Q: What does r2SCAN+D3(BJ) give for cubic CaPb3 (Pm-3m)?
A: The volume is 29.0 Å³/atom.
Experimentally, it has a volume of 29.25 Å³/atom (diffraction).

Task: estimate the PET-MAD-S 1.6 (machine-learned potential) result for antifluorite rubidium sulfide (uniaxial [001] strain of +2.25%).
Answer: volume 39.3 Å³/atom
When unstrained Rb2S (Fm-3m) is measured, the volume is 37.31 Å³/atom (diffraction).